DFT results

When the (11-20) surface of HfSiC2 [R3m] (6.6 Å film) is calculated with HSE06@PBE, the computed smallest direct gap is 1.708 eV.
We ran HSEsol on monoclinic AlNbO4 [C2/m] (-3% biaxial strain in the (001) plane) and found that its computed smallest direct gap is 5.328 eV.
We ran HSE06@PBE on tetragonal LiBO2 (-1.5% uniaxial strain along [001]) and found that its computed smallest direct gap is 9.311 eV. When unstrained LiBO2 (P21/c) is measured, the optical gap is 7.56 eV (vacuum-UV transmission cutoff).
When magnesium oxide (MgO) [Fm-3m] (at 6 GPa) is calculated with GW (G0W0@PBE), the computed smallest direct gap is 7.752 eV. Experimentally, MgO (Fm-3m) at ambient pressure has a band gap of 7.6 eV.
We ran r²SCAN on NaNCO [R3m] and found that its computed smallest direct gap is 5.182 eV.
We ran HSEsol on LiBSiO4 [I-4] (at 10 GPa) and found that its computed smallest direct gap is 9.497 eV.
When hafnium sulfide (HfS2) [P-3m1] (on the lattice of HfSe2) is calculated with PBE+D3(BJ), the computed smallest direct gap is 1.942 eV.
We ran GFN1-xTB (tight binding) on diamond (C) (-1% biaxial strain in the (001) plane) and found that its computed smallest direct gap is 5.927 eV. Measurements on unstrained C (diamond, Fd-3m) find a smallest direct gap of 7.2 eV (298 K).
When cubic perovskite PbSnO3 [Pm-3m] is calculated with r²SCAN0, the computed smallest direct gap is 5.678 eV. As measured, PbSnO3 (Fd-3m) has a band gap of 2.8 eV (powder, UV-vis diffuse reflectance).
When ordered Ge0.5Si0.5C [P-4m2] is calculated with LAK, the computed smallest direct gap is 2.600 eV.
When cubic Pb2MgWO6 (on the lattice of Ba2MgWO6) is calculated with PBEsol0, the computed smallest direct gap is 4.531 eV.
When ZnSiN2 [P3m1] is calculated with HSE06@PBE, the computed smallest direct gap is 2.251 eV.